Calculated properties

Q: What does r²SCAN+D3(BJ) give for TaPtSSe3 in P3m1?
A: The cell length a is 3.569 Å, the c-axis lattice parameter is 11.76 Å, the ρ is 8.253 g/cc and the mean NN distance is 2.509 Å.

Q: What does DFT-r2SCAN give for a Si atom occupying a Sb lattice site (site 2 of 4) in Ga₅AlAs₂Sb₄ in Pm, monoclinic (25% Si)?
A: The cell length a is 7.228 Å, the b-axis length is 4.144 Å, the c-axis lattice parameter is 10.24 Å, the average distance from the impurity site to the 4 nearest atoms is 2.430 Å and the atomic volume change ΔΩ/Ω0 is -4.672 %.

Task: estimate the DFT-r2SCAN result for MnCu₂ in Cmcm, orthorhombic (remark: doubtful).
Answer: cell length a 8.074 Å and Mn-site bond length averaged over the 12 nearest neighbours 2.643 Å

Q: What does DFT-r2SCAN give for a Ge atom occupying a Ga lattice site in InGa₂Al₃N₆ in P31m, trigonal (1 in 6)?
A: The cell length a is 5.558 Å, the c-axis lattice parameter is 5.203 Å, the average distance from the impurity site to the 4 nearest atoms is 1.872 Å and the atomic volume change ΔΩ/Ω0 is 0.751 %.

Task: estimate the DFT-PBEsol result for CoAu₇ in I4/mmm, tetragonal.
Answer: cell length a 5.726 Å, c-axis lattice parameter 8.001 Å, ρ 18.20 g/cc and mean NN distance 2.846 Å

Q: What does DFT-r2SCAN give for a Ge atom occupying a Sb lattice site in ScHfSb in P4/nmm, tetragonal (1 in 8)?
A: The cell length a is 4.187 Å, the c-axis lattice parameter is 7.725 Å, the average distance from the impurity site to the 9 nearest atoms is 2.903 Å and the atomic volume change ΔΩ/Ω0 is -1.188 %.

Experiment gives HfRh3 (Pm-3m) a = 3.912 Å (Cu3Au type).
Q: What does vdW-DF3-opt2 give for Cu3Au-type HfRh₃?
A: The cell length a is 3.915 Å.

Measurements on unstrained SrTiO3 (Pm-3m) find a density of 5.13 g/cm³ (synthetic). Measurements on unstrained SrTiO3 (cubic perovskite, Pm-3m) find a = 3.905 Å (single crystal, XRD).
Q: What does DFT-PBEsol give for cubic SrTiO₃ (-1.2% biaxial strain in the (111) plane)?
A: The cell length a is 3.871 Å, the ρ is 5.256 g/cc, the mean NN distance is 2.092 Å, the distance from titanium to the closest atom in its first coordination shell is 1.935 Å, the longest Ti bond length in the first coordination shell is 1.935 Å and the lattice strain perpendicular to the (111) planes is 0.807 %.

Task: estimate the DFT-r2SCAN result for ordered Hf₀.₅Ti₀.₅Al₂ in F-43m, cubic.
Answer: cell length a 7.342 Å

Task: estimate the DFT-r2SCAN result for a Ge atom occupying an O lattice site (next to 6 Ba) in Ba₃SiO₅ in I4/mcm, tetragonal (1 in 20).
Answer: cell length a 7.496 Å, c-axis lattice parameter 11.46 Å, average distance from the impurity site to the 6 nearest atoms 3.047 Å and atomic volume change ΔΩ/Ω0 7.225 %

Task: estimate the rev-vdW-DF2 result for Rb2TeI6 in Fm-3m.
Answer: cell length a 11.587 Å

Q: What does DFT-r2SCAN give for Mo₂Ir₃Co₃ in Pm, monoclinic?
A: The cell length a is 5.340 Å, the b-axis length is 4.270 Å, the c-axis lattice parameter is 5.344 Å, the ρ is 14.85 g/cc, the mean NN distance is 2.587 Å and the β (conventional cell) is 119.8 degrees.

Experimentally, Cs2CuCl4 (Pnma) has a = 9.76, b = 7.609, c = 12.397 Å (diffraction, on the paper's own axes).
Q: What does optB88-vdW give for Cs₂CuCl₄ in Pnma, orthorhombic?
A: The cell length a is 9.721 Å, the b-axis length is 7.520 Å and the c-axis lattice parameter is 12.242 Å.

When As (R-3m) is measured, a = 3.76, c = 10.555 Å (arsenic structure, 299 K, X-ray diffraction).
Q: What does revPBE+D3 give for gray As in R-3m, rhombohedral?
A: The cell length a is 3.759 Å and the c-axis lattice parameter is 9.850 Å.

Q: What does DFT-PBEsol give for FeIn2Se4 in I-42m?
A: The cell length a is 5.772 Å, the c-axis lattice parameter is 11.23 Å, the ρ is 5.337 g/cc, the mean NN distance is 2.458 Å and the average distance between In and its 4 nearest neighbours is 2.615 Å.

Task: estimate the HSE06+D3 result for N3Br in Cmc21 (at 4 GPa).
Answer: cell length a 5.508 Å, b-axis length 11.49 Å, c-axis lattice parameter 3.883 Å, ρ 3.296 g/cc, mean NN distance 1.347 Å and first-shell ⟨d⟩ at the Br site 1.898 Å